Simulation summary

r2SCAN meta-GGA predicts that Rb (Im-3m) has a λep of 0.10, a superconducting critical temperature Tc of 0.00 K, a Tc (anisotropic) of 0.00 K, a phonon-enhanced Sommerfeld coefficient of 2.2 mJ/(K² mol of formula units), a D(EF) including both spins of 0.85 per eV per atom and an ωp of 3.8 eV. In experiments on Rb (Im-3m), the Sommerfeld coefficient is 2.41 mJ/(mol K²) (low-temperature calorimetry) and the plasma energy is 3.65 eV (from optical plasma edge, core polarisation neglected).
r2SCAN meta-GGA gives D019 Ni₃Sn a λep of 0.16, a relative contribution of the three lowest phonon branches to λ of 19 %, a superconducting critical temperature Tc of 0.00 K, a Tc (anisotropic) of 0.00 K, a phonon-enhanced Sommerfeld coefficient of 5.8 mJ/(K² mol of formula units) and a D(EF) including both spins of 0.53 per eV per atom. Experimentally, it has a Sommerfeld coefficient of 9 mJ/(mol K²) (from the heat capacity, on a polycrystal).